Formula; Symmetry; System; Theory; Remark; Result; experiment
Zn-Ga compound ZnGa; Pnma; -; r²SCAN; -; formation energy 0.12 eV/atom; -
marcasite-type MnSb2; -; -; r²SCAN+rVV10; -; "mass per unit volume 6.98 g/cm3; energy relative to competing phases 29 meV atom⁻¹; E_coh per atom 3.15 eV/atom; density of states at the Fermi level 0.34 per eV per atom"; -
bcc W; -; -; PBE; -; "N(E) within ~0.2 eV of EF 0.446 states/eV per atom; average band velocity magnitude at EF 8.004 10⁵ m/s; polycrystalline shear modulus in the Voigt-Reuss-Hill approximation 149.1 GPa; E_VRH 384.8 GPa; C11 515.1 GPa; C12 201.7 GPa"; shear modulus = 150 GPa (approximate), Young's modulus = 407 GPa (bcc, 298 K), C11 = 502 GPa (single crystal, 298 K), C12 = 198 GPa (bcc, single crystal, 298 K)
rutile-type ReO2; -; -; r²SCAN; -; total magnetic moment per atom 0.00 μ_B/atom; -
La-Pd-In compound LaPd2In; Fm-3m; -; PBE; -; "mass per unit volume 8.90 g/cm3; energy relative to competing phases 82 meV atom⁻¹; E_coh per atom 4.20 eV/atom; density of states at the Fermi level 0.59 per eV per atom"; -
α-Ca; -; at 1.5 GPa; LDA; -; average band velocity magnitude at EF 2.881 10⁵ m/s; -
barium nickel germanide (BaNi2Ge2); C2/m; -; r²SCAN+rVV10; -; total magnetic moment per atom 0.00 μ_B/atom; -
K2Cd2O3; P21/c; -; HSE06; -; "calculated smallest direct gap 1.93 eV; mass per unit volume 4.53 g/cm3; energy relative to competing phases -17 meV atom⁻¹"; -
Ti2Pt2AlAs; Pmn21; -; PET-OMAD-S (machine-learned potential); -; formation energy -0.81 eV/atom; -
strontium copper oxide (SrCu2O2); I4_1/amd; -; r²SCANh; -; "calculated smallest direct gap 2.91 eV; mass per unit volume 5.63 g/cm3; energy relative to competing phases 18 meV atom⁻¹"; band gap = 3.2 eV (p-type), density = 5.54 g/cm³ (single crystal, X-ray density, X-ray diffraction)
Zr-Ru-Bi compound Zr6RuBi2; P-62m; -; isotropic Eliashberg theory in PBEsol; -; isotropic Eliashberg Tc 5.3 K; -
rubidium tin oxide (Rb2Sn2O3); R-3m; -; HSE06; -; calculated band gap 1.66 eV; -
YMnSbO; P4/nmm; -; r²SCAN+rVV10; -; total magnetic moment per atom 0.00 μ_B/atom; -
Zr6CoSb2; P-62m; -; r²SCAN; -; formation energy -0.61 eV/atom; -
sodium lithium cobalt sulfide (NaLiCo3S4); P3m1; -; r²SCAN+rVV10; -; "mass per unit volume 3.52 g/cm3; energy relative to competing phases 39 meV atom⁻¹; E_coh per atom 4.10 eV/atom"; -
Sr2NI; R-3m; -; PET-OMAD-S (machine-learned potential); without LO-TO splitting; ω_max(Γ) 317 cm^-1; -
ordered K0.25Na0.75Cl; Pm-3m; -; PBEsol; -; "isotropic aggregate VS 2.493 km/s; θD from elastic constants 284.1 K"; -
KTaO3; Pm-3m; +1% biaxial strain in the (001) plane; GW (G₀W₀@PBE); -; calculated band gap 3.29 eV; unstrained KTaO3 (Pm-3m): band gap = 3.55 eV (295 K, spectroscopic ellipsometry)
AgAuI2; P3221; -; r²SCAN+rVV10; -; "mass per unit volume 7.55 g/cm3; energy relative to competing phases 21 meV atom⁻¹; E_coh per atom 2.61 eV/atom"; -
Ca-Mg-Pd compound CaMg4Pd; Cmcm; -; r²SCAN; -; "hyperbolic bandwidth 0.00 eV; chroma in the L*a*b* color space 1; CIELAB lightness 91; a* (CIE 1976 L*a*b*) 0.00; CIE b* 1; minimum plasma frequency over polarization directions 4.73 eV"; -
Pb(SCN)Cl; Pnma; -; r²SCAN; without LO-TO splitting; ω_max(Γ) 2119 cm^-1; -
indium aluminum iridium sulfide (In2AlIrS6); R3; -; r²SCANh; -; cell volume per atom 19.3 Å³ per atom; -
ordered Hg0.8Cd0.2O; C2; -; HSE06+D3; -; formation energy -0.38 eV/atom; -
strontium calcium magnesium arsenide (Sr3CaMg2As4); Cm; -; r²SCAN+rVV10; -; "mass per unit volume 3.94 g/cm3; energy relative to competing phases 5 meV atom⁻¹; E_coh per atom 3.68 eV/atom"; -
TaWN; P3m1; -; PET-OMat-S (machine-learned potential); -; "C44 31.20 GPa; Poisson's ratio νH in the Hill approximation 0.440; aggregate compressional wave velocity VP 4.384 km/s; isotropic aggregate VS 1.434 km/s; θD from elastic constants 206.8 K"; -
magnesium indium selenide (MgIn2Se4); C2/m; -; mBJ; -; calculated Eg^dir − Eg (mBJ) 0.07 eV; -
niobium rhenium boride (NbReB); Fmmm; +1.5% uniaxial strain parallel to [001]; PBE; -; cell volume per atom 12.6 Å³ per atom; -
Li-Rh-Sn compound LiRh2Sn; Fm-3m; -; r²SCAN; -; intrinsic resistivity at 300 K 3.9 micro-ohm cm; -
chalcopyrite ZnSnSb2; -; -; PBEsol; -; "polycrystalline shear modulus in the Voigt-Reuss-Hill approximation 23.66 GPa; E_VRH 60.83 GPa; C11 68.53 GPa; C12 36.96 GPa; C13 36.18 GPa; C33 69.50 GPa"; -
lithium iridium germanide (LiIr2Ge); Fm-3m; -; r²SCAN; -; formation energy -0.43 eV/atom; -
calcium iridium silicide (CaIrSi); Pnma; -; r²SCAN; -; "mass per unit volume 8.10 g/cm3; E_coh per atom 5.47 eV/atom; density of states at the Fermi level 0.42 per eV per atom"; -
MnSn; P4/mmm; -; r²SCAN; -; formation energy 0.08 eV/atom; -